Calculated properties

Within hybrid DFT (HSE06), the (110) surface of Cu2Al2Te3Se [C2] (ending in Te over Al, from the bulk band edges) is found to have a valence band maximum below the vacuum level of 5.6 eV. a (0 1 3)-oriented Rb2CuBr3 surface [Pnma, #62] (terminated by 2 Br, with RbBr beneath, from the bulk band edges) was studied in r2SCAN+rVV10, where its valence band maximum below the vacuum level equals 4.8 eV. Within HISS+SOC, a (1 1 0)-oriented NaSrAs surface [F-43m, #216] (15.1 Å thin film) is found to have a valence band maximum below the vacuum level of 4.0 eV. The (130) surface of Ca2CdAs2 [Cmc21] was studied in r2SCAN+rVV10, where its valence band maximum below the vacuum level equals 3.6 eV. a (0 1 0)-oriented Sc2BiSbO8 surface [Cmmm, #65] (10.4 Å thin film) was studied in LAK, where its valence band maximum below the vacuum level equals 7.6 eV. Within hybrid DFT (HSE06), the (10-10) surface of α-MnTe [P63/mmc] (ending in Te over 2 Mn, from the bulk band edges) is found to have a valence band maximum below the vacuum level of 5.5 eV. Experimentally, MnTe (P63mc) has a surface ionisation energy of 5 eV (film, UPS work function plus XPS valence-band maximum). Within r2SCAN+rVV10, a (1 1 0)-oriented vacancy-ordered double perovskite Rb2PdBr6 surface (terminated by 2 Br, with Rb2PdBr2 beneath, from the bulk band edges) is found to have a valence band maximum below the vacuum level of 6.8 eV. Within hybrid DFT (HSE06), a (2 1 0)-oriented Ba6ZrS8 surface [Fm-3m, #225] (S-terminated, with 2 Ba (out of Ba4S2) and S beneath, from the bulk band edges) is found to have a valence band maximum below the vacuum level of 4.8 eV. Within hybrid DFT (HSE06), a (1 1 -2)-oriented KHC2O4 surface [P2_1/c, #14] (O-terminated, with K beneath, from the bulk band edges) is found to have a valence band maximum below the vacuum level of 7.2 eV. a (10-11)-oriented Sr3(BO3)2 surface [R-3c, #167] (O-terminated, with SrBO beneath, from the bulk band edges) was studied in hybrid DFT (HSE06), where its valence band maximum below the vacuum level equals 4.8 eV. Within DFT-LDA, a sheet of HfSnPtS6 [P312] (2 layers) is found to have a valence band maximum below the vacuum level of 6.7 eV. a (1 1 0)-oriented C4H6AgN3 surface [I-42d, #122] (H-terminated, with H, a half-occupied layer of C, H, N, C, H, CN, a half-occupied layer of C, NH, AgH and H beneath, from the bulk band edges) was studied in r2SCAN+rVV10, where its valence band maximum below the vacuum level equals 5.7 eV. Within hybrid DFT (HSE06), a (0 0 1)-oriented Pb9O4Br10 surface [P4/n, #85] (terminated by a half-occupied layer of Br, with 5 Br beneath, from the bulk band edges) is found to have a valence band maximum below the vacuum level of 7.2 eV. Within hybrid DFT (HSE06), the (01-1) surface of Sr2Sc2(B2O5)(BO3)2 [P-1] (ending in Sr over O, from the bulk band edges) is found to have a valence band maximum below the vacuum level of 6.4 eV. A (001) film of PbCl2 (about 9 Å thick, with F for the outermost Cl) was studied in DFT (PBEsol), where its valence band maximum below the vacuum level equals 6.4 eV. Within DFT (r2SCAN), a (1 0 0)-oriented Hf2O(PO4)2 surface [Cmce, #64] is found to have a valence band maximum below the vacuum level of 7.8 eV. Within HSE12, the (001) surface of FeSeS [P213] (13.8 Å film) is found to have a valence band maximum below the vacuum level of 6.3 eV. a (1 0 1)-oriented ordered Cd0.5Zn0.5SnAs2 surface [I-4, #82] (terminated by a half-occupied layer of As, with Zn, As and Sn beneath, from the bulk band edges) was studied in r2SCAN+rVV10, where its valence band maximum below the vacuum level equals 4.8 eV.